Simulation summary

Formula  Space group  System  Functional  Remark  Result  expt.
VRh2Pt  Amm2, no. 38  -  DFT (r2SCAN)  -  magnetic moment 0.0 μB/atom  -
Ti3Ni4Al  P4/mmm, no. 123  -  DFT (r2SCAN)  -  states at the Fermi level per eV per atom of its element (Ti 3d) 1.39; states at the Fermi level per eV per atom of its element (Ni 3d) 0.68; states at the Fermi level per eV per atom of its element (Al 3p) 0.33  -
Ag2MgGeSe4  I-4  electrons  r2SCAN+SOC  -  highest power factor over relaxation time (300 K) 2.7 ×10¹⁰ W/(m K² s); highest power factor over relaxation time (600 K) 9.5 ×10¹⁰ W/(m K² s); highest power factor over relaxation time (900 K) 18 ×10¹⁰ W/(m K² s)  -
β-gallium oxide  -  C_O-S_O associate  PBE0  C_O–S_O(+4) may not be converged; the host may rearrange around C_O–S_O(+4)  binding energy (positive if they attract) (C_O(+4) + S_O(0) → C_O–S_O(+4)) -0.76 eV  -
Bi2Te2Se0.867S0.133  R-3m, no. 166  substitutionally disordered alloy  r2SCAN+rVV10  -  volume 33 Å³/atom  -
LaCoP2  P4/nmm, no. 129  -  DFT (r2SCAN)  -  band centre from the Fermi level (filled shells, P 3p) -3.76 eV  -
tetragonal LaOCl  P4/nmm  -  DFT (r2SCAN)  -  static dielectric constant 15  LaOCl (P4/nmm): static permittivity 10.8 (nanostructure, along c)
C26H22N2O10S2  P-1  -  r2SCAN+rVV10  -  elastic constant (C11) 18.4 GPa; elastic constant (C12) 11.2 GPa; elastic constant (C13) 16.6 GPa; elastic constant (C22) 42.8 GPa; elastic constant (C23) 18.0 GPa; elastic constant (C33) 37.7 GPa  -
CoGeTe  Pbca  Co vacancy, in the growth that favours it most  r2SCAN with HSE06 band edges  -  formation energy with Fermi level in mid gap 1.86 eV  -
CeHCl5  C2/c, no. 15  -  r2SCAN+rVV10  -  hole density of states mass 7.0 m_e; effective density of valence states at 300 K 4.6e+20 per cm³; distance to the next valence band 0.00 eV  -
ZrPdSn  Pnma, no. 62  -  DFT (r2SCAN)  -  formation energy -0.7 eV/atom  -
mazorite (barium phosphate)  -  Na_Ba, site 6c at 0 0 0.21  r2SCAN with HSE06 band edges  -  zero phonon line (electron capture at charge 0) 5.76 eV; relaxation energy (electron capture at charge 0) 1.44 eV; mean phonon energy (electron capture at charge 0) 71 meV; lower bound on the Huang Rhys factor (electron capture at charge 0) 20.4; classical barrier to nonradiative capture (electron capture at charge 0) 3.24 eV; emission peak if radiative (electron capture at charge 0) 4.32 eV  -
Ni2GaAl2  P-3m1, no. 164  -  DFT (r2SCAN)  -  states at the Fermi level per eV per atom of its element (Ni 3d) 0.28; states at the Fermi level per eV per atom of its element (Ga 4s) 0.030; states at the Fermi level per eV per atom of its element (Ga 4p) 0.19; states at the Fermi level per eV per atom of its element (Al 3p) 0.17  -
Sr2YCu2AlO7  Ima2, no. 46  at 300 K  DFT (r2SCAN)  -  median speed (heat carriers along the best direction) 2.2 km/s; median lifetime (heat carriers along the best direction) 2.4 ps  -
C10H8Br2N2Pb  C2/c, no. 15  -  r2SCAN+rVV10  -  calculated least direct gap with spin-orbit coupling 1.96 eV  -
Ba2CuGe3  Fmmm, no. 69  -  DFT (r2SCAN)  metallic, and in good metals electrons carry most of the heat  bulk over shear modulus 1.33; longitudinal sound speed 4.25 km/s; transverse sound speed 2.60 km/s; mean sound speed 2.87 km/s; Debye temperature 286 K; minimum lattice thermal conductivity 0.59 W/(m K)  -